Simulation summary

r2SCAN+D4 gives AsBr3Cl14 (R3) an energy above competing phases of 26 meV/atom.
PET-OMat-S (machine-learned potential) gives TiRuAgAl (I-4m2) a lowest optical phonon at the zone centre (negative if imaginary) of 96.86 cm⁻¹.
GGA-PBE gives CsMgBr₃ (P6₃/mmc, #194) a net moment of 0.00 μB/atom.
GGA-PBEsol gives D022 NbAl₃ (under an applied pressure of 15 GPa) a Drude plasma energy (mean over directions) of 1.766 eV, a Drude plasma energy (in the basal plane) of 1.730 eV, a Drude plasma energy (along c) of 1.837 eV, a resistivity times mean free path, ρλ (mean over directions) of 80.68 10⁻¹⁶ Ω m² and a resistivity times mean free path, ρλ (in the basal plane) of 80.43 10⁻¹⁶ Ω m².
r2SCAN meta-GGA gives rock-salt LaTe (Fm3̄m, #225) a density of states within about 0.2 eV of the Fermi level of 0.685 states/eV per atom, a mean Fermi velocity of 6.586 10⁵ m/s, a Drude plasma energy (mean over directions) of 4.946 eV and a resistivity times mean free path, ρλ (mean over directions) of 14.12 10⁻¹⁶ Ω m².
a learned potential, quasi-harmonic to first order, on a structure that the potential relaxed and DFT didn't gives MgRuSb (P4/nmm) a mean linear thermal expansion at 300 K by a learned potential of 9.6 10⁻⁶/K, a mean linear thermal expansion from 300 to 1000 K by a learned potential of 10.2 10⁻⁶/K, a mean Grüneisen parameter at 300 K by a learned potential of 1.40, a thermal pressure coefficient at 300 K by a learned potential of 2.80 MPa/K, a thermal expansion along a at 300 K by a learned potential of 7.1 10⁻⁶/K and a thermal expansion along b at 300 K by a learned potential of 7.1 10⁻⁶/K.
r2SCAN, for the best-conducting or the mean polarisation predicts that BaMg₃Cd₂ (P6/mmm, #191) has an energy of the lowest plasmon for the best-conducting or the mean polarisation of 8.72 eV.
r2SCAN+rVV10 gives LiCu₃Be(BF₄)F₈ (P1, #1) a net moment of 0.00 μB/atom.
r2SCAN meta-GGA predicts that MnIr3 (Pm-3m) has a shear modulus of 163 GPa and a Young's modulus of 411 GPa.
r2SCAN meta-GGA predicts that CaGa₂SiO₆ (C2, #5) has an electronic permittivity by r2SCAN of 3.30.
r2SCAN meta-GGA predicts that ordered Na₀.₅Li₀.₅NbO₃ (R3, #146) has an electronic permittivity of 4.77, a lowest optical vibration of 138 cm⁻¹, a highest vibration at Γ, with the longitudinal shift of 907 cm⁻¹ and a width of negative permittivity between 770 and 1250 cm⁻¹ of 79 cm⁻¹.
PET-MAD-S 1.6 (machine-learned potential) gives Ga₂AlN₃ (I4̄m2, #119) a volume of 11.1 Å³/atom.
r2SCAN meta-GGA gives CaCuP (P6₃/mmc, #194) (+1% biaxial strain parallel to (0001)) an energy relative to the unstrained cell of 2.124 meV/atom and a mean in-plane stress, positive in tension of 2.070 GPa.
r2SCAN meta-GGA gives AuAg2In (P-6m2) a lowest optical phonon at the zone centre (negative if imaginary) of 47.29 cm⁻¹, a resistivity from phonons at 300 K (in the basal plane) of 8.221 μΩ cm, a resistivity from phonons at 300 K (along c) of 8.070 μΩ cm, an electron-phonon coupling constant λ of 0.352 and an electrons' mean free path at 300 K of 14.88 nm.
GGA-PBE gives Rb₂LiAsO₄ (Cmc2₁, #36) an energy of formation of -1.76 eV/atom.
GGA-PBE predicts that Ir₃Be₅ (Cmmm, #65) has a density of 12.44 g/cm³, an energy above competing phases of -23 meV/atom, a cohesive energy of 5.61 eV/atom and a states at Fermi level of 0.13 per eV per atom.
GGA-PBEsol predicts that ordered Hg₀.₅Mg₀.₅S (R3m, #160) (remark: without LO-TO splitting) has a top optical phonon of 329 cm-1.
r2SCAN meta-GGA predicts that Li7Mg4N5 (R3m) has a volume of 10.3 Å³/atom.
As measured, AlN (F-43m) has a highest zone-centre phonon of 646 cm⁻¹ (film, infrared spectroscopic ellipsometry). GGA-PBE predicts that AlN (P6₃/mmc, #194) (atoms initially in the NiAs-type arrangement) (remark: without LO-TO splitting) has a top optical phonon of 775 cm-1.
HSE06 hybrid DFT gives Ga2GeI8 (C2/m) a theoretical band gap of 2.34 eV.
r2SCAN+rVV10 gives ReTe₂Cl₁₂ (P1̄, #2) a density of 3.56 g/cm³, an energy above competing phases of -16 meV/atom and a cohesive energy of 2.77 eV/atom.
GGA-PBE predicts that Cs₃BiF₆ (Fm3̄m, #225) has a volume of 26.9 Å³/atom.
HSEsol+SOC gives In2AsP (P-4m2) (-2.4% biaxial strain in the (001) plane) a theoretical band gap of 0.75 eV.
PBEsol against the same mixture gives NiMnAl2O6 (R3) (compare: mixture) an energy in PBEsol above the mixture of its competing phases of 44 meV per atom.